First-principles data

formula, space group, case, experiment, functional, remark, result
CrF6Li2Na, R3, -, -, r²SCAN+U, -, magnetisation 0.32 T
AgCaCl4, I41md, -, -, r²SCAN+rVV10, -, effective density of valence states at 300 K 2.8e+20 per cm³; distance to the next valence band of its spin 0.00 eV; distance to the valence top of the other spin 0.36 eV
Br8K3MnRb3, R-3m, -, -, r²SCAN+U+rVV10, -, effective density of valence states at 300 K 7.1e+20 per cm³; distance to the next valence band of its spin 0.00 eV; distance to the valence top of the other spin 0.62 eV
CsCl-type plutonium monoselenide, -, -, -, DFT (LDA), -, energy of formation -1.33 eV per atom
Al2CaGaPt, I4mm, -, -, DFT (r2SCAN), -, "electrons per atom (filled shells, Al 3p) 2.2; band centre from the Fermi level (filled shells, Al 3p) -3.62 eV"
Ga9Ir4Ti11, Cmmm, -, -, DFT (r2SCAN), -, net moment 0.00 μB per atom
La2GeWO8, I-4, -, -, hybrid DFT (HSE06), -, computed least direct gap 4.81 eV; computed band gap with spin-orbit coupling 4.62 eV; computed least direct gap with spin-orbit coupling 4.79 eV
STGS, P321, -, -, Boltzmann equation in r²SCAN, -, "share of the lattice thermal conductivity that is tunnelling between modes at 300 K by the Boltzmann equation in r2SCAN 26.17 %; ratio of the best direction's lattice thermal conductivity to the worst's at 300 K by the Boltzmann equation in r2SCAN 1.66; lattice thermal conductivity in r2SCAN at 300 K in the worst direction 1.44 W/(m K); mean width of the phonons, as a share of their frequency, at 300 K by the Boltzmann equation in r2SCAN 2.88 %; mean lattice thermal conductivity at 300 K by the Boltzmann equation in r2SCAN 1.76 W/(m K)"
BaO6PtTe, P312, negative charge carriers (e⁻), -, HSE06 with spin–orbit coupling, -, "highest power factor over relaxation time (with a coefficient of at least 100 microvolt per K, 300 K) 9.2 ×10¹⁰ W/(m K² s)"
1L GaS contacted by PtTe, -, -, -, r²SCAN+rVV10 with HSE06 band edges, "this method failed a lab check: a barrier's change between two contacts, against spectra", electron barrier 1.171 eV; hole barrier 2.104 eV
TaFeRu2, Fm-3m, -, -, DFT (r2SCAN), -, volume 14.5 Å³ per atom
fcc rhodium metal, Fm-3m, diffusion of the Ga_{Rh}-Vac_{Rh} complex, -, DFT (r2SCAN), -, migration barrier (in all three dimensions) 1.63 eV; top of the highest hop in which the guest moves 0.59 eV; activation energy of diffusion 3.36 eV; vacancy formation energy 1.81 eV; solute-vacancy binding energy (positive if they attract) 0.08 eV
Cr2HfN5Ti2, R3m, biaxially strained by -1.2% in the (10-10) plane, -, SevenNet-0 (machine-learned potential), -, volume 9.8 Å³ per atom
Ti5Mo, P4/mmm, -, -, DFT (r2SCAN), -, unscreened plasma energy of free electrons 3.86 eV; least unscreened plasma energy over polarisations 2.48 eV; lowest plasmon 9.24 eV; plasmonic quality −ε1/ε2 at 633 nm 0.06; sunlight absorbed by an opaque piece 40 %; daylight through a 10 nm film 27 %
Hf2MoN3, P-6m2, "oxygen atom occupying a nitrogen lattice site (O_{N}) (site 3 of 3), on 1 of 24 sublattice sites", -, DFT-PBEsol, -, density of states within about 0.4 eV of the Fermi level 0.512 states/eV per atom
antiperovskite CNi3Zn, -, -, -, DFT (r2SCAN), -, bulk modulus 214 GPa
scheelite-type calcium molybdate, I41/a, -, "band gap 3.79 eV (tetragonal scheelite, powder, UV-vis diffuse reflectance)", hybrid DFT (HSE06), -, computed smallest direct gap 4.860 eV
CoCu, P3m1, -, -, DFT (r2SCAN), -, "electrons per atom (filled shells, Co 3d) 7.8; band centre from the Fermi level (filled shells, Co 3d) -2.81 eV; electrons per atom (filled shells, Cu 3d) 9.8; band centre from the Fermi level (filled shells, Cu 3d) -3.08 eV"
Ag8STe2, C2/m, -, -, DFT (r2SCAN), -, interband ε2 (3 eV) 9.2; interband ε2 (5 eV) 6.6
Ac2BiLi4Rb2Sb3, Cm, -, -, PET-MAD-S 1.6 (machine-learned potential), -, energy of formation -0.91 eV per atom
CsCl-type TlY, Pm-3m, -, -, PBEsol with spin–orbit coupling, -, plasma energy 3.7 eV; root mean square Fermi speed 0.41 ×10⁶ m/s; states of both spins at Fermi level 0.82 per eV per atom; electron phonon coupling lambda 0.31; transport electron phonon coupling 0.55; phonon energy below which half of the transport coupling lies 7.2 meV
beta-gallium(III) oxide, C2/m, tin–zinc complex (Sn_{Ga}–Zn_{Ga}), -, hybrid DFT (HSE06), -, transition level above valence band (+2/+1) 0.33 eV; transition level below conduction band (+2/+1) 3.85 eV; transition level above valence band (+1/0) 0.55 eV; transition level below conduction band (+1/0) 3.64 eV
ordered CaSe0.8S0.2, Immm, -, -, r²SCAN+rVV10, -, rms displacement along one axis at 298 K (Ca) 0.093 Å; rms displacement along one axis at 298 K (Se) 0.087 Å; rms displacement along one axis at 298 K (S) 0.090 Å
C12H10P2Te2, P1, at 2 GPa, -, HSE06+D3(BJ), -, computed band gap 1.20 eV
F4NaNi, P21/c, -, -, r²SCAN+U, -, mean electron mass 9.60 electron masses
BaFO4Ru, C2/m, "neutral fluorine vacancy defect (Vac_{F}), 28-site supercell", -, PBEsol+DMFT, -, largest lasting moment of a d shell in the paramagnet 0.795 μB; largest instantaneous moment of a d shell 1.764 μB
NTiY3, Pm-3m, -, -, PET-OMat-S (machine-learned potential), -, bulk modulus 73 GPa
KSiO2H, Cmcm, -, -, DFT-PBEsol, -, lowest optical phonon at the zone centre (negative if imaginary) -33.58 cm⁻¹; mean electronic relative permittivity 1.950; long-wavelength refractive index (mean over directions) 1.396
Cs2F12RbV3, P-1, -, -, r²SCAN+U, -, elastic constant (C11) 48.3 GPa; elastic constant (C12) 15.7 GPa; elastic constant (C13) 16.7 GPa; elastic constant (C22) 65.9 GPa; elastic constant (C23) 28.9 GPa; elastic constant (C33) 78.5 GPa
Nb2O15Ti2Y4, Imm2, -, -, r²SCAN shifted to the HSE06 gap, -, refractive index at 589 nm (along a) 2.34; refractive index at 589 nm (along b) 2.27; refractive index at 589 nm (along c) 2.27
BFe2Mn, Pnma, -, -, DFT (r2SCAN), -, net moment 1.95 μB per atom
Ag2O3, Fdd2, +2.25% shear strain between [010] and [001], -, PET-OMat-S+D3(BJ) (machine-learned potential), -, energy relative to the unstrained cell 0.899 meV/atom; shear stress 1.021 GPa